## NiVTe2 [P-3m1], no spin
r2SCAN results
ΔEf: -0.10 eV atom⁻¹

## D019 YMg3
r2SCAN results
ΔEf: -0.09 eV atom⁻¹

## Mo1 Ru5 Si4 [P4/mmm, No. 123]
r2SCAN results
ΔEf: -0.55 eV atom⁻¹

## Ge1 Ni4 Zn2 Zr1 [P4/mmm, No. 123]
optB88-vdW results
ΔEf: -0.32 eV atom⁻¹

## B2 Ir5 Ni1 Sc2 [P4/mbm, No. 127]
r2SCAN results
ΔEf: -0.75 eV atom⁻¹

## N4 Sc1 Ti3 [P63/mmc, No. 194]
r2SCAN results
ΔEf: -1.97 eV atom⁻¹

## tantalum oxytribromide [P21/m, No. 11]
PBEsol results
ΔEf: -1.48 eV atom⁻¹

## LuBiO3 [R3c]
r2SCANh results
ΔEf: -2.52 eV atom⁻¹

## As3 Ca2 Ge1 Pd4 [P-4m2, No. 115]
r2SCAN results
ΔEf: -0.76 eV atom⁻¹

## Mo2Al [P-3m1]
HSE06 results
ΔEf: -0.20 eV atom⁻¹

## B1 Fe1 Mo1 [Pmma, No. 51]
r2SCAN results
ΔEf: -0.32 eV atom⁻¹

## Ba1 Ir1 K2 O5 [Immm, No. 71]
r2SCAN results
ΔEf: -1.70 eV atom⁻¹

## hexagonal Laves phase MoBe2
r2SCAN results
ΔEf: -0.33 eV atom⁻¹

## O9 Sr3 Ta1 Ti2 [P-3m1, No. 164]
r2SCAN+U results
ΔEf: -3.42 eV atom⁻¹

## silver sulfite [P21/c, No. 14]
r2SCAN+rVV10 results
ΔEf: -0.82 eV atom⁻¹
experiment: formation enthalpy -490.8 kJ/mol (compiled table of standard values)

## Mn1 Pt1 Zn2 [Pmmn, No. 59]
r2SCAN results
ΔEf: -0.49 eV atom⁻¹

## H1 In1 S2 [R3m, No. 160]
r2SCAN results
ΔEf: -0.50 eV atom⁻¹

## sodium monouranate [C2/m, No. 12]
r2SCAN+rVV10 results
ΔEf: -2.76 eV atom⁻¹
experiment: Na2UO4 (β): formation enthalpy -1884.6 kJ/mol (298.15 K, solution calorimetry)

## Cd1 Mg2 S5 Zn2 [I-4m2, No. 119]
r2SCAN+D3(BJ) results
remark: doubtful: it includes the strain energy of another functional's geometry
ΔEf: -1.25 eV atom⁻¹

## Cd1 Mg1 S3 Zn1 [P1, No. 1]
MACE-MPA-0 (machine-learned potential) results
ΔEf: -0.95 eV atom⁻¹

## Co1 H1 O5 P1 Zn1 [P-1, No. 2]
r2SCAN+U results
ΔEf: -1.92 eV atom⁻¹

## O7 Sc5 [C2/m, No. 12]
r2SCAN results
ΔEf: -3.69 eV atom⁻¹

## BaSrInRh3O8 [R3m]
LDA results
remark: doubtful: it includes the strain energy of another functional's geometry
ΔEf: -1.72 eV atom⁻¹

## Cu4 Ni1 Pt2 [P1, No. 1]
r2SCAN results
ΔEf: -0.07 eV atom⁻¹

## Ag2 F8 Pd1 Sn1 [P-1, No. 2]
r2SCAN results
ΔEf: -1.85 eV atom⁻¹

## ammonium hexachlorostannate [Fm-3m, No. 225]
r2SCAN+rVV10 results
ΔEf: -0.90 eV atom⁻¹
experiment: formation enthalpy -295.6 kcal/mol (298 K)

## InSbF4 [P21/c]
r2SCAN+rVV10 results
ΔEf: -2.28 eV atom⁻¹

## Cl6 Ge2 Rb1 Tl1 [C2/c, No. 15]
r2SCAN+rVV10 results
ΔEf: -1.29 eV atom⁻¹

## Ge1 Ta1 W2 [P4/nmm, No. 129]
r2SCAN results
ΔEf: -0.01 eV atom⁻¹

## Au1 Cd3 Sr4 [Pmm2, No. 25]
r2SCAN results
ΔEf: -0.44 eV atom⁻¹

## Fe1 Nb1 O6 Pb2 [Fm-3m, No. 225]
HSE06 results
remark: not the ground state; doubtful: it includes the strain energy of another functional's geometry
ΔEf: -1.86 eV atom⁻¹

## Ca1 Pt2 Sn1 Zr1 [I-4m2, No. 119]
HSE06 results
ΔEf: -0.96 eV atom⁻¹